Simulation summary

- HfPtGe [Pnma]: vdW-DF-cx formation energy -0.95 eV atom⁻¹
- Ta<sub>4</sub>ZnC<sub>3</sub> [P6<sub>3</sub>/mmc]: r²SCAN formation energy -0.60 eV atom⁻¹
- Cs<sub>2</sub>Nb<sub>3</sub>F<sub>9</sub> [C2/m]: r²SCAN formation energy -3.04 eV atom⁻¹
- LaYAg<sub>2</sub> [P4/mmm]: HSE (remark: doubtful: it includes the strain energy of another functional's geometry) formation energy -0.31 eV atom⁻¹
- Mg<sub>4</sub>Hg<sub>2</sub>TeS<sub>5</sub> [P1]: r²SCAN formation energy -1.09 eV atom⁻¹
- Ir<sub>3</sub>Te<sub>2</sub>Se<sub>4</sub> [C2/m]: r²SCAN formation energy -0.37 eV atom⁻¹
- AgCu3V4O12 [Im-3]: r²SCAN formation energy -1.85 eV atom⁻¹
- Sc<sub>6</sub>NiP<sub>2</sub> [P-62m]: r²SCAN formation energy -0.87 eV atom⁻¹
- ScIr<sub>3</sub>B<sub>4</sub> [P6<sub>3</sub>/m]: r²SCAN formation energy -0.63 eV atom⁻¹
- La<sub>2</sub>Y<sub>2</sub>BiSb [Imma]: r2SCAN+SOC formation energy -0.94 eV atom⁻¹
- Cd<sub>3</sub>HgSTe<sub>3</sub> [P3m1]: BEEF-vdW formation energy -0.37 eV atom⁻¹
- MgCdZn<sub>3</sub>SSe<sub>4</sub> [Cm]: GGA-PBEsol formation energy -0.77 eV atom⁻¹
- CuZnVO<sub>4</sub> [R-3]: r2SCAN+U formation energy -1.79 eV atom⁻¹
- AuSe2 [Pbca], no spin: optB86b-vdW formation energy 0.06 eV atom⁻¹
- Y<sub>2</sub>SnSe [I4<sub>1</sub>/amd]: r2SCAN+rVV10 formation energy -1.50 eV atom⁻¹
- PbCdSe<sub>2</sub> [Pmc2<sub>1</sub>]: HSE formation energy -0.59 eV atom⁻¹
- TaFe<sub>3</sub> [Pm-3m]: MS-B86bl formation energy -0.02 eV atom⁻¹
- Lu<sub>5</sub>Si<sub>3</sub> [P6<sub>3</sub>/mcm]: B3LYP formation energy -0.68 eV atom⁻¹
- MgBePb2P4 [I-4]: PET-OMat-S (machine-learned potential) formation energy -0.06 eV atom⁻¹
- BaAgAuSn<sub>2</sub> [I-4m2]: r²SCAN formation energy -0.52 eV atom⁻¹
- SbFeO<sub>3</sub> [R3c]: GGA-PBEsol (remark: not the ground state) formation energy -1.21 eV atom⁻¹
- Tl<sub>2</sub>Hg<sub>2</sub>ZnS<sub>4</sub> [C2/c]: r2SCAN+rVV10 formation energy -0.46 eV atom⁻¹
- CrPd4Cu3 [P4/mmm]: r²SCAN formation energy -0.14 eV atom⁻¹
- C15 GdIr<sub>2</sub>: r2SCAN+rVV10 formation energy -0.82 eV atom⁻¹ [experiment: formation enthalpy = -0.71 eV/atom (powder, direct synthesis calorimetry)]
- Ru<sub>2</sub>B<sub>3</sub> [P6<sub>3</sub>/mmc]: r²SCAN formation energy -0.36 eV atom⁻¹
- MoPt [Pmma]: r²SCAN formation energy -0.35 eV atom⁻¹
- Ba<sub>2</sub>YMoO<sub>6</sub> [P2<sub>1</sub>/c]: r2SCAN+U formation energy -3.09 eV atom⁻¹
- Zn<sub>3</sub>In<sub>4</sub>Te<sub>9</sub> [C2]: r2SCAN+rVV10 formation energy -0.47 eV atom⁻¹
- Mn3Fe8O16 [P2]: r2SCAN+U formation energy -1.75 eV atom⁻¹
- Mg2K2RbCl7 [I4/mmm, no. 139]: r2SCAN+rVV10 formation energy -2.29 eV atom⁻¹
- Ga<sub>6</sub>ON<sub>5</sub> [P3m1]: GGA-PBEsol formation energy -0.64 eV atom⁻¹
- Ba<sub>3</sub>In<sub>2</sub>Sn<sub>3</sub> [Cmcm]: r²SCAN formation energy -0.69 eV atom⁻¹